With r²SCAN, we obtain for wurtzite-stannite Cu2CdGeS4 (Pmn21, No. 31) a wavenumber of the most intense Raman band of 337 cm-1, a percentage of the total Raman spectral area in the strongest line of 54, a Raman efficiency dS/dΩ of the most intense line of 15000 ×10⁻⁹ per cm per sr, a Raman efficiency (total) of 28000 ×10⁻⁹ per cm per sr and a mean ε_∞ of 7.82.
With r²SCAN, we obtain for SrB2O4 (Pbcn, No. 60) a wavenumber of the most intense Raman band of 1484 cm-1, a percentage of the total Raman spectral area in the strongest line of 20, a Raman efficiency dS/dΩ of the most intense line of 16 ×10⁻⁹ per cm per sr, a Raman efficiency (total) of 78 ×10⁻⁹ per cm per sr and a mean ε_∞ of 2.64.
Calculations on alpha-TeO2 (P41212, No. 92) with r²SCAN yield a wavenumber of the most intense Raman band of 641 cm-1, a percentage of the total Raman spectral area in the strongest line of 29, a Raman efficiency dS/dΩ of the most intense line of 1300 ×10⁻⁹ per cm per sr, a Raman efficiency (total) of 4700 ×10⁻⁹ per cm per sr and a mean ε_∞ of 5.01. Experiment gives it an electronic permittivity of 5.38 (alpha, tetragonal paratellurite, single crystal, along c, 300 K, FT-IR reflectance).
With r2SCAN+rVV10 and r2SCAN, we obtain for MoSeS (P-6m2, No. 187) a wavenumber of the most intense Raman band of 247 cm-1, a percentage of the total Raman spectral area in the strongest line of 43, a Raman efficiency dS/dΩ of the most intense line of 2600 ×10⁻⁹ per cm per sr, a Raman efficiency (total) of 6100 ×10⁻⁹ per cm per sr and a mean ε_∞ of 12.49.